DFT results

[r²SCAN] Gd1 Ni2 (Fd-3m, cubic): plasma frequency = 3.10 eV, rms Fermi velocity = 3.86 ×10⁵ m/s, resistivity times mean free path = 20.5 ×10⁻¹⁶ Ω m², spin polarisation of current = 7 %
[r²SCAN] Ce1 Fe1 Si1 (P4/nmm, tetragonal): volume = 19 Å³ per atom
[HSE06] Gd1 O3 Sc1 (R-3, rhombohedral): electronic permittivity = 3.99, refractive index = 2.00, birefringence = 0.055, reflectance below the gap = 0.111, electronic polarisability = 7.96 Å³ per formula unit; vs experiment: Gd1 O3 Sc1 (Pnma): refractive index = 2.17 (film, ellipsometry at 400 nm)
[r²SCAN] Rb2 S4 Zn3 (Ibam, orthorhombic): rms displacement along one axis at 0 K (Rb) = 0.056 Å, rms displacement along one axis at 0 K (Zn) = 0.049 Å, rms displacement along one axis at 0 K (S) = 0.055 Å
[r²SCAN] Rh1 Sn2 (I4/mcm, tetragonal): wavelength (dip in reflectance) = 460 nm, reflectance (dip in reflectance) = 46 %
[r²SCAN+U+rVV10 and HSE06] Br3 Fe1 H4 N1 (P1, triclinic): electronic permittivity = 3.30, ionic permittivity = 5.18, refractive index = 1.82, birefringence = 0.074, reflectance below the gap = 0.084, electronic polarisability = 15.3 Å³ per formula unit
[r²SCAN] Cu4 Ga1 Y1 (Cmmm, orthorhombic): lattice constant a = 5.037 Å, lattice constant b = 8.702 Å, lattice constant c = 4.102 Å, density = 7.625 g/cm³, mean distance to the nearest neighbour = 2.570 Å
[r²SCAN+rVV10] Ce1 K1 Pd1 Se3 (P2_1/m, monoclinic): volume = 28 Å³ per atom